According to HSE06, Co(BC4N4)2·2H2O [C2] has a calculated energy gap of 4.55 eV.
At the r2SCAN+rVV10 level, IrSCl [P3m1] shows a S-site V_zz of -11.5 ×10²¹ V/m², a η of the EFG at S of 0.00, a S NQCC (absolute value) of 19.4 MHz, a highest S NQR frequency of 9.69 MHz, a Cl-site V_zz of 4.22 ×10²¹ V/m² and a η of the EFG at Cl of 0.00.
At the r2SCAN+rVV10 level, La2RuIn8 [P4/mmm] shows a V/N of 24.8 Å³ per atom.
At the r2SCAN+rVV10 shifted to the HSE06 gap level, RbAcSeS [R3m] shows a refractive index for 589 nm light polarised normal to the c axis of 2.23 and a refractive index along the c axis at 589 nm of 2.14.
According to r2SCAN, SrPdO3 [Cmcm] (at 600 K) has a median group velocity v_g of the heat carriers in the most thermally resistive direction of 2.5 km/s and a median relaxation time τ of the heat carriers in the most thermally resistive direction of 9.7 ps.
At the r2SCAN+U+rVV10 shifted to the HSE06 gap level, KLiCoCl4 [P21/m] shows a lowest photon energy with direct absorption coefficient α_dir ≥ 1 μm⁻¹ of 4.74 eV, a calculated blueshift of the absorption onset from the bandgap of 0.16 eV, a lowest photon energy with direct absorption coefficient α_dir ≥ 10 μm⁻¹ of 5.69 eV, an α at 589 nm (direct transitions only) of 0.00 per μm and an ideal solar cell efficiency for a 0.5 μm thick absorber with direct absorption only of 0.0 %.
According to HSE06, Cl on O's site in AgAlO2 [Pna21] (site 4a at 0.12 0.17 0.44) has a (1+/0) thermodynamic transition level above the valence band edge of 2.32 eV and a (1+/0) thermodynamic transition level below the conduction band edge of 0.07 eV.
According to PBEsol, strontium on the lanthanum site (11-fold site) in La5Ni5Cu2 [C2/m] (1 in 15) has an energy of substitution of 0.88 eV.
According to PBEsol, LuHfNbO6 [P-31c] has a heat of formation of -3.23 eV atom⁻¹.
According to r2SCAN, BaNi8P4 [I4/m] has a partial DOS of Ba 5d states at E_F per eV and Ba atom of 0.32, a partial DOS of Ni 3d states at E_F per eV and Ni atom of 0.61 and a partial DOS of P 3p states at E_F per eV and P atom of 0.39.
Measurements on TiSe2 (P-3m1) at ambient pressure find a C11 of 120 GPa. Measurements on TiSe2 (trigonal, P-3m1) at ambient pressure find a C12 of 42 GPa (single crystal, inelastic neutron scattering). According to rVV10, 1T-titanium(IV) selenide (at 0.5 GPa) has a DOS within ~0.2 eV of E_F of 0.339 states/eV per atom, an average Fermi velocity of 3.390 10⁵ m/s, a G_VRH of 25.26 GPa, a Young's modulus (Voigt–Reuss–Hill average) of 63.41 GPa, a stiffness matrix element C11 of 109.9 GPa and a stiffness matrix element C12 of 27.98 GPa.
According to r2SCAN, CaLu2O4 [Cmcm] has an effective mass of electrons of 0.71 m0.